Computed values

| Formula | Symmetry | System | Functional | Remark | Result | experiment |
|---|---|---|---|---|---|---|
| monoclinic HfO2 | - | defect pair of Ba substituting for Hf and Ba substituting for Hf | PBE0 | Ba_Hf–Ba_Hf(-2) has rearranged away from the named sites; the host may rearrange around Ba_Hf(0) | pairing energy for Ba_Hf²⁻ + Ba_Hf⁰ -> (Ba_Hf–Ba_Hf)²⁻ (energy released on pairing) 1.36 eV | - |
| zircon-type YAsO4 | I41/amd, tetragonal | - | r²SCAN | - | mean atomic volume 13.1 A^3/atom | volume 12.40 Å³/atom (diffraction) |
| BaHfN2 | P4/nmm, tetragonal | N monovacancy, Wyckoff position 2c at (0.25, 0.25, 0.68), growth conditions giving the defect its lowest formation energy | r²SCAN with HSE06 band edges | further charges may be stable | energy of formation for net charge +3 with the electron chemical potential at the VBM -1.66 eV; energy of formation for net charge +2 with the electron chemical potential at the VBM -2.02 eV; energy of formation for net charge +1 with the electron chemical potential at the VBM -0.97 eV; energy of formation for net charge 0 with the electron chemical potential at the VBM 1.31 eV | - |
| NbIr on SiGe(001) | - | - | r²SCAN | - | interfacial energy per unit area (γ_int) 0.34 J m-2 | - |
| TeO3(0001) [R-3c] covered by Sc2O2S(0001) [P63/mmc] | - | - | r²SCAN+rVV10 with HSE06 band edges | - | valence band discontinuity ΔEv (positive if higher in the film) 1.84 eV; conduction band discontinuity ΔEc (positive if higher in the film) 1.94 eV | - |
| InAl4P3As2 | R3m, rhombohedral | pressurized to 3 GPa | GGA-PBEsol | - | ε(0) 11.2 | - |
| Ti2Sn3C5 | R3m | - | PET-OMAD-S (machine-learned potential) | - | VRH shear modulus G 65.24 GPa; Young's modulus (Voigt–Reuss–Hill average) 169.6 GPa; elastic constant C11 242.9 GPa; elastic constant C12 113.9 GPa; elastic constant C13 90.24 GPa; elastic constant C33 204.3 GPa | - |
| CaPtSn | P-62m, hexagonal | - | r²SCAN | - | plasma frequency 3.82 eV; r.m.s. Fermi speed 5.51 ×10⁵ m/s; figure of merit ρ0λ 20.5 ×10⁻¹⁶ Ω m²; lowest Drude plasma frequency 3.35 eV; maximum Drude plasma frequency 4.04 eV; ρ0λ along the best axis 19.3 ×10⁻¹⁶ Ω m² | - |
| Ta7(P2O7)8 | P-1 | - | r²SCAN | - | mean atomic volume 13.9 A^3/atom | - |
| Ca2BiO2(AsO4) | Cmc21, orthorhombic | Mo substituting for As, in the growth regime where the defect forms most readily | r²SCAN with HSE06 band edges | - | E_form (EF at midgap) 0.42 eV | - |
| Ba2YFeO5 | P21/c, monoclinic | - | r²SCAN+U | - | √⟨u²⟩ per Cartesian component for Ba at 0 K 0.039 angstrom; √⟨u²⟩ per Cartesian component for Y at 0 K 0.035 angstrom; √⟨u²⟩ per Cartesian component for Fe at 0 K 0.039 angstrom; √⟨u²⟩ per Cartesian component for O at 0 K 0.065 angstrom | - |
| Y5Cu4In | P4/mmm, tetragonal | - | r²SCAN | - | average Bader charge of Y 1.50 e; average Bader charge of Cu -1.53 e; average Bader charge of In -1.35 e | - |